Computed values

In experiments on Co2MnGe (Fm-3m), the ordered moment is 3.25 μB (for Mn, XMCD) and the saturation magnetisation is 1.307 T (bulk). At the r2SCAN meta-GGA level, full-Heusler Co2MnGe shows a largest local moment of 3.17 Bohr magnetons, a μ_0M_s of 1.27 T, a Fermi-level spin polarization magnitude of 80 % and a lowest energy among non-FM spin configurations, referenced to FM of 149 meV per magnetic atom.